Ca2LaNbO6 (R3), interstitial H, in the growth that favours it most | r2SCAN with HSE06 band edges | charge-state +1 formation energy (EF at the VB maximum): -2.12 eV | charge-state -1 formation energy (EF at the VB maximum): 5.58 eV
GeCl4 (I-42m) | HSE06+D3 | minimum optical phonon frequency ω_min at the Γ point (imaginary modes negative): 45.91 cm^-1
rhombohedral Zr2CrFe3 (R-3m) | DFT-HSE06 (remark: not the ground state) | N(E) within ~0.2 eV of EF: 0.457 states/eV per atom | electron spin polarization in an energy window around EF: -5.19 % | largest atomic spin magnetic moment: 3.352 μ_B
Hg0.5Zn0.5S0.25Se0.75/Zn0.75Cd0.25S0.625Te0.375 heterojunction, coherently strained to (001)-oriented ZnSe | HSE06+SOC | calculated energy gap of the first layer: 1.018 eV
I41md TaP(001)/Pna21 MgGeN2(100) interface | r2SCAN+rVV10 with HSE06 band edges (remark: this method failed a lab check: a barrier's change between two metals on one substrate) | n-SBH: 1.34 eV | p-SBH: 2.83 eV
Ba2InO3Cl (P4/nmm), holes | HSE06+SOC | Seebeck coefficient α for a doping density of 1e+18/cm³ at 600 K: 606 uV/K | Seebeck coefficient α for a doping density of 1e+19/cm³ at 600 K: 408 uV/K | Seebeck coefficient α for a doping density of 1e+20/cm³ at 600 K: 210 uV/K | Seebeck coefficient α for a doping density of 1e+21/cm³ at 600 K: 48 uV/K
rhombohedral Ba2LaRuO6 (R-3), (0001) in-plane biaxial strain of +0.75% | SevenNet-0 (machine-learned potential) (remark: not the ground state) | minimum optical phonon frequency ω_min at the Γ point (imaginary modes negative): 47.55 cm^-1
CuAu14Si (Amm2) | DFT-r2SCAN | first-neighbor distance r(Au–Si): 2.53 angstrom | first-neighbor distance r(Cu–Au): 2.77 angstrom | shortest Au–Au bond length: 2.82 angstrom
ScInTe3 (Cmc21), Zr on Sc's site, in the growth that favours it most | r2SCAN+rVV10 with HSE06 band edges | energy of defect formation with the Fermi level at the gap centre: 0.67 eV
orthorhombic Ga3Al2P5(010) surface (Imm2), d_slab = 9.6 Å | PET-MAD-S 1.6+D3(BJ) (machine-learned potential) | surface energy σ: 1.0 J/m^2
NaCl-type HgSe, relaxed from the rocksalt structure | OFR2 | average volume per atom: 23 A^3/atom [measured: HgSe (F-43m): volume 27.98 Å³/atom (diffraction)]
orthorhombic Ca2ScGaS5 (Cmc21) | DFT-r2SCAN | electric field gradient Vzz at Sc: 0.61 ×10²¹ V/m² | Sc-site field-gradient asymmetry parameter: 0.09 | size of the Sc NMR quadrupolar coupling CQ: 3.23 MHz | highest nuclear quadrupole resonance frequency of scandium: 0.692 MHz | electric field gradient Vzz at Ga: -5.15 ×10²¹ V/m² | Ga-site field-gradient asymmetry parameter: 0.81
tetragonal RbKH2Br4 (I422) | r2SCAN+rVV10 | effective hole mass parallel to the ab plane: 0.91 m_e | hole eff. mass (c direction): 15 m_e
tetragonal MgZr (P4/nmm) | DFT (LDA) | N(E) within ~0.2 eV of EF: 0.725 states/eV per atom | average Fermi velocity: 3.599 10⁵ m/s
monoclinic Ti2Ni3Pt4 (C2/m) | DFT-r2SCAN | average Bader volume of Ti: 8.8 Å³ | average Bader volume of Ni: 11.4 Å³ | average Bader volume of Pt: 17.8 Å³
Li2PbGeS3Se (Cm), (010) surface, 18.4 Å film | DFT-HSE06 | VBM depth below vacuum: 5.7 eV
tetragonal Be2Am2GeO7 (P-421m) | DFT-r2SCAN | NV (300 K): 1.9e+21 cm⁻³ | VB1–VB2 splitting in the spin channel of the VBM: 0.00 eV | splitting between the highest spin-up and highest spin-down valence states: 2.10 eV
triclinic C26H20N6 (P-1) | r2SCAN+rVV10 | electron effective mass: 6.60 m_e
NaSn4(PO4)3 (R3c) | DFT-r2SCAN | calculated Eg^dir: 4.19 eV | calculated band gap with SOC: 4.12 eV
cubic CaAu4Bi (F-43m) | DFT-r2SCAN | N_3d(EF) of Ca in states/(eV·Ca atom): 0.20 | N_5d(EF) of Au in states/(eV·Au atom): 0.074 | N_6s(EF) of Bi in states/(eV·Bi atom): 0.059 | N_6p(EF) of Bi in states/(eV·Bi atom): 0.69
triclinic RuSi4P4 (P1) | r2SCAN+rVV10 | average volume per atom: 17 A^3/atom
Cu2MgSnTe4 (I-42m) | r2SCAN and r2SCAN+rVV10 | highest infrared-active longitudinal optical mode frequency: 281 cm^-1
rhombohedral Sc3InAlN5 (R3m) | DFT-PBEsol | θD^el: 741.6 K
monoclinic Ca4Pt4Ge3 (C2/c) | DFT-r2SCAN | average Bader volume of Ca: 13.5 Å³ | average Bader volume of Pt: 27.7 Å³ | average Bader volume of Ge: 20.2 Å³
tetragonal La2PdSn8 (P4/mmm) | DFT-r2SCAN | average volume per atom: 26 A^3/atom
Co4Si3Ge5 (P-43m) | PET-OMAD-S (machine-learned potential) | speed of sound (shear waves, polycrystal): 2.882 km/s | θD^el: 402.5 K
orthorhombic Co5Pt6Ni (Immm) | DFT-r2SCAN | N(E) within ~0.4 eV of EF: 0.837 states/eV per atom | electron spin polarization in an energy window around EF: -62.58 % | largest atomic spin magnetic moment: 2.227 μ_B
tetragonal Mn2ZnAs2 (P42/nmc) | DFT-r2SCAN | shear modulus: 32 GPa | Young modulus: 83 GPa
rhombohedral Ba2STe (R3m) | DFT (LDA) | calculated bandgap: 1.4 eV
amorphous germanium-arsenic-tellurium-selenium (27 at.% Ge, 15 at.% As, 26.7 at.% Te and 31.3 at.% Se) | a learned potential | ρ: 4.696 g/cm³ | number density: 31.554 atoms/nm³ | ⟨r⟩: 2.723
kesterite Ag2ZnSiS4 | DFT-PBEsol | harmonic average of the effective mass of holes over crystal directions: 0.916 m_e | Voigt–Reuss–Hill shear modulus: 20.91 GPa | isotropic Young's modulus in the Voigt–Reuss–Hill (VRH) scheme: 57.30 GPa | elastic stiffness constant C11: 96.16 GPa | elastic stiffness constant C12: 66.46 GPa
trigonal Ba6NiCu(10-10) surface (P-31c), d_slab = 13.2 Å | DFT-r2SCAN | surface energy σ: 0.4 J/m^2